{"compound": "BGeLiO₄", "space_group": "I-4", "method": "r²SCAN", "field gradient Vzz (O) [×10²¹ V/m²]": 10.7, "field gradient's asymmetry (O)": 0.63, "quadrupole coupling size (O) [MHz]": 6.62, "highest NQR line (O) [MHz]": 1.86}
{"compound": "Fr₄Na₄SeTe₃", "space_group": "I4mm", "method": "r²SCAN", "lowest optical phonon at the zone centre (negative if imaginary) [cm⁻¹]": 28.73}
{"compound": "Zn2SnAs3", "space_group": "Cm", "system": "Cm order", "method": "r²SCAN", "density [g/cm³]": 5.437, "mean distance to the nearest neighbour [Å]": 2.467, "lattice constant a [Å]": 7.052, "lattice constant b [Å]": 12.22, "lattice constant c [Å]": 7.123, "β of the conventional cell [°]": 109.3}
{"compound": "Na2BiInSe4", "space_group": "P2/m", "method": "r2SCAN+rVV10", "electrons per atom (filled shells, Bi 6s)": 2.0, "band centre from the valence band top (filled shells, Bi 6s) [eV]": -9.82, "electrons per atom (filled shells, Bi 6p)": 2.2, "electrons per atom (filled shells, In 5s)": 1.0, "band centre from the valence band top (filled shells, In 5s) [eV]": -5.65, "electrons per atom (filled shells, In 5p)": 1.6}
{"compound": "2H-MoSe2", "space_group": "P63/mmc", "system": "N on Se's site", "method": "r2SCAN+rVV10 with HSE06 band edges", "remark": "The perfect crystal gains by a distortion that a defect or a carrier set off in another calculation, so it is probably unstable at 0 K, and these numbers are for the undistorted form", "unpaired electrons (charge 0)": 1, "unpaired electrons (charge -1)": 0.00}
{"compound": "CaInYZn", "space_group": "P4mm", "method": "r²SCAN", "field gradient Vzz (Ca) [×10²¹ V/m²]": -0.47, "field gradient's asymmetry (Ca)": 0.00, "quadrupole coupling size (Ca) [MHz]": 0.462, "highest NQR line (Ca) [MHz]": 0.099, "field gradient Vzz (Zn) [×10²¹ V/m²]": 3.06}
{"compound": "O₇P₂Ru", "space_group": "P-1", "system": "at a temperature of 600 K", "method": "r²SCAN", "frequency below which heat is carried (50%) [cm-1]": 64, "frequency below which heat is carried (90%) [cm-1]": 210}
{"compound": "AgAu₄Ni", "space_group": "P4/mmm", "method": "r²SCAN", "remark": "without LO-TO splitting", "highest zone-center phonon [cm⁻¹]": 210}
{"compound": "P₄Ru₆Ti", "space_group": "P-6m2", "method": "LAK", "formation energy [eV per atom]": -0.7}
{"compound": "CNb₂Si", "space_group": "Imm2", "method": "GGA-PBEsol", "bulk modulus [GPa]": 242}
{"compound": "AmCl₄La", "space_group": "C2/c", "method": "r2SCAN+rVV10", "electron density of states mass [m_e]": 3.3, "effective density of conduction states at 300 K [per cm³]": 1.5e+20, "distance to the next conduction band of its spin [eV]": 0.00, "hole mass [m_e]": 0.28, "hole density of states mass [m_e]": 2.2, "effective density of valence states at 300 K [per cm³]": 8.2e+19}
{"compound": "Ag13Ta12N11", "space_group": "P-3m1", "method": "r²SCAN", "magnetic moment [μB per atom]": 0.0}
{"compound": "F₆Fr₃Ti", "space_group": "Immm", "method": "r2SCAN+U", "volume [Å³ per atom]": 23}
{"compound": "HoH3", "space_group": "P-3c1", "measured": "volume = 9.42 Å³/atom (diffraction)", "method": "r²SCAN", "volume [Å³ per atom]": 9}
{"compound": "beta-GaS", "system": "hole transport", "method": "PBEsol on HSE06 bands", "highest phonon energy [meV]": 45}
{"compound": "CaFeIO₂", "space_group": "C2/m", "method": "r2SCAN+U", "field gradient Vzz (I) [×10²¹ V/m²]": 12.5, "field gradient's asymmetry (I)": 0.81, "quadrupole coupling size (I) [MHz]": 208, "highest NQR line (I) [MHz]": 56.8}
{"compound": "Sc6BiP2S3", "space_group": "C2/m", "method": "r²SCAN", "field gradient Vzz (Bi) [×10²¹ V/m²]": 10.6, "field gradient's asymmetry (Bi)": 0.30, "quadrupole coupling size (Bi) [MHz]": 108, "highest NQR line (Bi) [MHz]": 17.9, "field gradient Vzz (P) [×10²¹ V/m²]": 0.35, "field gradient's asymmetry (P)": 0.39}
{"compound": "Ga₂GeZr₅", "space_group": "I4/mcm", "method": "r²SCAN", "volume [Å³ per atom]": 20}
{"compound": "IrMnRh₄", "space_group": "Cmmm", "method": "r2SCAN with spin–orbit coupling", "spin magnetisation [T]": 0.28}
{"compound": "In₂Se₂Te₂Zn", "space_group": "C2", "method": "r²SCAN", "formation energy [eV per atom]": -0.6}
{"compound": "Al₂O₈Si₂Sr", "space_group": "P2₁/c", "measured": "Al2O8Si2Sr (phase not stated): density = 3.12 g/cm³ (specific gravity)", "method": "r²SCAN", "energy above hull [meV/atom]": 0.0, "cohesive energy [eV/atom]": 6.43, "density [g/cm³]": 3.10}
{"compound": "TiNiAgAl", "space_group": "F-43m", "method": "EAM (force field)", "remark": "without LO-TO splitting", "highest zone-center phonon [cm⁻¹]": 249}
{"compound": "AlMgSc₂", "space_group": "Fm-3m", "method": "r²SCAN", "bulk modulus [GPa]": 68}
{"compound": "LaNi2As2", "space_group": "P4/nmm", "method": "r²SCAN", "states at the Fermi level [per eV per atom]": 0.38}